{"compound": "Mg2ZrZn", "space_group": "Pmmm", "method": "r²SCAN", "theoretical E_gap [eV]": 0.00}
{"compound": "orthorhombic BaSrMgAs2", "space_group": "Cmc2_1, no. 36", "method": "HSE", "theoretical E_gap [eV]": 1.66}
{"compound": "triclinic C14H18ClN3O4", "space_group": "P-1, no. 2", "method": "HSE", "theoretical E_gap [eV]": 3.11}
{"compound": "tetragonal MgCdTe2", "space_group": "P4/mmm, no. 123", "method": "DFT-LDA", "theoretical E_gap [eV]": 0.00}
{"compound": "Ti3MoAl2", "space_group": "P4/mmm", "method": "LAK", "theoretical E_gap [eV]": 0.00}
{"compound": "D019 trititanium aluminide", "method": "HSE12", "theoretical E_gap [eV]": 0.00, "lab value": "band gap = 0 eV (metallic, no gap)"}
{"compound": "rhombohedral WTe2F", "space_group": "R-3m, no. 166", "method": "r²SCAN", "theoretical E_gap [eV]": 0.00}
{"compound": "tetragonal BaAlSiF (100)", "space_group": "P4/nmm, no. 129", "system": "8.4 Å film", "method": "HSE", "theoretical E_gap [eV]": 0.51}
{"compound": "Au2O(SeO3)2", "space_group": "Pba2", "method": "rev-vdW-DF2", "theoretical E_gap [eV]": 1.24}
{"compound": "magnesia", "system": "+1.5% uniaxial strain along [111]", "method": "GGA-PBEsol", "theoretical E_gap [eV]": 4.48, "lab value": "unstrained MgO (Fm-3m): band gap = 7.8 eV (direct)"}
{"compound": "hexagonal SrHgSn (11-20)", "space_group": "P6_3mc, no. 186", "system": "7.4 Å film", "method": "GGA-PBEsol", "theoretical E_gap [eV]": 0.00}
{"compound": "orthorhombic Sr2MnMoN4", "space_group": "Pmmn, no. 59", "method": "HSE", "theoretical E_gap [eV]": 1.73}
{"compound": "NaLiCdO2", "space_group": "P3m1", "system": "-3% biaxial strain in the (11-20) plane", "method": "r²SCANh", "theoretical E_gap [eV]": 2.30}
{"compound": "orthorhombic WNi2Si3", "space_group": "Pmc2_1, no. 26", "system": "-0.75% biaxial strain in the (100) plane", "method": "r²SCAN", "theoretical E_gap [eV]": 0.00}
{"compound": "CuGa3As2Se2", "space_group": "P-4m2", "system": "at 1.5 GPa", "method": "SCAN0", "theoretical E_gap [eV]": 1.98}
{"compound": "9R-barium ruthenate", "space_group": "R-3m, no. 166", "method": "BLYP", "theoretical E_gap [eV]": 0.00}
{"compound": "hexagonal CaCu2Zn3", "space_group": "P6/mmm, no. 191", "method": "r²SCAN", "theoretical E_gap [eV]": 0.00}
{"compound": "tetragonal Sr2SbH", "space_group": "P4/nmm, no. 129", "method": "HSE", "theoretical E_gap [eV]": 1.45}
{"compound": "tetragonal Cu2InAlSe4", "space_group": "I-4, no. 82", "method": "HSE", "theoretical E_gap [eV]": 1.50}
{"compound": "monoclinic MgMn3(P2O7)2", "space_group": "P2_1/c, no. 14", "method": "r²SCAN+U", "theoretical E_gap [eV]": 3.96}
{"compound": "Au4In2Bi", "space_group": "C2/c", "method": "r²SCAN", "theoretical E_gap [eV]": 0.00}
{"compound": "orthorhombic yttrium niobate", "space_group": "Cmmm, no. 65", "method": "r²SCAN+D3(BJ)", "theoretical E_gap [eV]": 2.77, "lab value": "YNbO4 (monoclinic fergusonite, C2/c): band gap = 4.55 eV (powder, UV-vis diffuse reflectance)"}
{"compound": "rhombohedral ZnPdO3", "space_group": "R3c, no. 161", "method": "HSE", "theoretical E_gap [eV]": 1.70}
{"compound": "orthorhombic Mn2FePd6", "space_group": "Fmmm, no. 69", "system": "+1.5% shear strain between [100] and [010]", "method": "r²SCAN", "remark": "not the ground state", "theoretical E_gap [eV]": 0.00}
{"compound": "monoclinic Y2In2Se5S", "space_group": "Cm, no. 8", "system": "-4.5% uniaxial strain along [001], other dimensions held", "method": "DD-RSH-CAM", "theoretical E_gap [eV]": 1.54}
{"compound": "LaAg2Al2", "space_group": "I4/mmm", "method": "r²SCAN", "theoretical E_gap [eV]": 0.00}
{"compound": "orthorhombic InGa3Sb3As", "space_group": "Pmm2, no. 25", "system": "-0.75% uniaxial strain along [100]", "method": "r²SCAN", "theoretical E_gap [eV]": 0.00}
{"compound": "tetragonal Ra3Ti2S7", "space_group": "I4/mmm, no. 139", "method": "HSE", "theoretical E_gap [eV]": 0.64}
{"compound": "rhombohedral Y2CS", "space_group": "R-3m, no. 166", "method": "HSE", "theoretical E_gap [eV]": 0.39}
{"compound": "rhombohedral AlBN2", "space_group": "R3m, no. 160", "system": "+3% biaxial strain in the (0001) plane, other dimensions held", "method": "HSE", "theoretical E_gap [eV]": 4.48}
{"compound": "rhombohedral Fe2(CO3)3", "space_group": "R3, no. 146", "method": "HSE", "theoretical E_gap [eV]": 3.47}
{"compound": "monoclinic Ag4CuAl3", "space_group": "P2/m, no. 10", "method": "HSE03", "theoretical E_gap [eV]": 0.00}